Calculated properties

According to DFT (r2SCAN), PdNi2Nb2 in P4/mbm, #127 has a G of 78.5 GPa, a Young's modulus (Y) of 210 GPa, a Poisson's ratio of 0.34, a volumetric mass density of 9.44 g/cc, a modulus of hydrostatic compression of 216 GPa and a universal anisotropy index A^U of 0.50.
At the DFT (PBEsol) level, Au7InGe2 in I4/mmm, #139 shows a formation energy per atom of 0.00 eV per atom.
According to DFT-LDA, W substituting for Sb (site 2 of 2) in GeSb2Te4 in R3m (1 in 8) (remark: doubtful: the moment doesn't fit the electron count, so bands are partly filled on this k-mesh) has a total spin magnetic moment of the cell of 2.869 Bohr magnetons and a largest atomic spin magnetic moment of 1.671 Bohr magnetons.
According to TASK, Al4PbSb4S in R3m, #160 (same cell size and shape as CdAl4Sb4S) has a calculated Eg (direct) of 1.730 eV.
According to hybrid DFT (HSE06), C12H8Cl2MnN4 in P21/c, #14 has a calculated E_gap of 3.21 eV.
At the r²SCAN shifted to the HSE06 gap level, K3SiF7 in P4/mbm, #127 shows a refractive index extrapolated to infinite wavelength of 1.39, a clamped-ion dielectric permittivity ε(∞) of 1.94, a n(589 nm) of 1.40, an optical birefringence (λ → ∞) of 0.003, a birefringence value (Δn) at λ = 589 nm of 0.003 and an Abbe number Vd of 130.
According to hybrid DFT (HSE06), a F atom occupying an O lattice site (F_O) in PtO2 in P63mc, #186 (Wyckoff position 2a (0, 0, 0.11)) has a (+1/0) thermodynamic transition level above the valence band edge of 1.37 eV and a (+1/0) thermodynamic transition level below the conduction band edge of 1.67 eV.
According to DFT-LDA, BeSr3N2O in P4/mmm, #123 has a calculated Eg (direct) of 1.019 eV.
According to DFT (r2SCAN), ordered ZnSe0.25S0.75 in P-43m, #215 has a G of 34 GPa and a Young's modulus (Y) of 89 GPa.
According to r²SCAN+U, CrO2H in Pmn21, #31 has a bulk elastic modulus of 182 GPa. Experimentally, it has a bulk modulus of 191 GPa (300 K, synchrotron X-ray diffraction to 6.2 GPa).
At the DFT (r2SCAN) level, Hf2BN in Cmcm, #63 shows a volumetric mass density of 12.91 g/cc, a formation energy ΔEcp relative to the most competing phases of 63 meV atom⁻¹, a cohesive energy of the solid of 7.27 eV per atom and a density of states at the Fermi energy of 0.24 per eV per atom.
At the DFT (r2SCAN) level, HfCr2Tl3S6 in C2/m, #12 shows a site-projected magnetic moment of Cr of 2.80 Bohr magnetons.
At the DFT (PBEsol) level, Zn3SiGe2C3S3 in P31c shows a harmonic average of the effective mass of holes over crystal directions of 0.499 mₑ and an energy relative to the P31m ordering with 67% unlike pairs of 2.153 meV atom⁻¹.
At the DFT (r2SCAN) level, Pt2FeW in P4/mmm, #123 shows a bulk elastic modulus of 252 GPa.
At the DFT (r2SCAN) level, In3AgTi4 in I4/mmm, #139 shows a net magnetization of 0.00 μB per atom.
At the DFT (r2SCAN) level, Heusler Zn2AuCu in Fm-3m, #225 shows a volume of 14.2 Å³/atom. In experiments on it, the volume is 14.38 Å³/atom (diffraction).
According to DFT (r2SCAN), Au4CuMg2Y in R-3m, #166 has an electric field gradient Vzz at Cu of 0.39 ×10²¹ V/m², a copper electric field gradient (EFG) asymmetry parameter of 0.00, a magnitude of CQ(Cu) of 2.07 MHz and a highest NQR transition frequency for Cu of 1.04 MHz.
At the DFT (r2SCAN) level, GaRu5Hf2B2 in P4/mbm, #127 shows an Im ε_inter at ħω = 0.5 eV of 52, an Im ε_inter at ħω = 0.75 eV of 33, an Im ε_inter at ħω = 1 eV of 23, an Im ε_inter at ħω = 1.25 eV of 20, an Im ε_inter at ħω = 1.5 eV of 16 and an Im ε_inter at ħω = 2 eV of 15.
At the DFT (r2SCAN) level, Rb2CmF6 in P-62m, #189 shows an energy above hull (E_hull) of 31 meV atom⁻¹, a cohesive energy of the solid of 4.48 eV per atom, a volumetric mass density of 5.97 g/cc, a total magnetic moment of 6 μB per formula unit and a formation enthalpy with spin-orbit coupling of -3.342 eV per atom.
At the SevenNet-l3i5 (machine-learned potential) level, IrNi3Ta2 in R-3m, #166 shows a lowest Γ-point phonon frequency excluding acoustic modes (imaginary reported as negative) of 32.69 1/cm.
According to r²SCAN with HSE06 band edges, a N atom occupying an O lattice site (N_O) in zircon-type HfSiO4 (defect formation energy minimized over growth conditions) has a defect formation energy at the valence band maximum (q = +2) of 0.26 eV, a defect formation energy at the valence band maximum (q = +1) of 1.21 eV, a defect formation energy at the valence band maximum (q = 0) of 2.33 eV and a defect formation energy at the valence band maximum (q = -1) of 4.94 eV.
At the r²SCAN+U level, NiSb2O4 in P42/mbc, #135 (T = 600 K) shows a phonon frequency at which cumulative κ_lat reaches 50% of the total of 47 1/cm and a phonon frequency at which cumulative κ_lat reaches 90% of the total of 286 1/cm.
At the DFT (r2SCAN) level, AlGaPtO5 in Cc, #9 shows a volumetric mass density of 7.72 g/cc and a cohesive energy of the solid of 5.14 eV per atom.
According to hybrid DFT (HSE06), a Li–vacancy defect pair (Li_Zn–V_Zn) in wurtzite ZnO has a (-2/-3) thermodynamic transition level above the valence band edge of 2.01 eV and a (-2/-3) thermodynamic transition level below the conduction band edge of 0.52 eV.